Formula & Symmetry & Functional & Volume per atom [Å³ per atom] & experiment \\
\hline
Cu2ZnSnS4 & I-4 & r2SCAN+rVV10 & 19.6 & volume = 20.02 Å³/atom (293 K, diffraction) \\
SnScAuS$_{3}$ & No. 62 & r2SCAN & 22.3 & - \\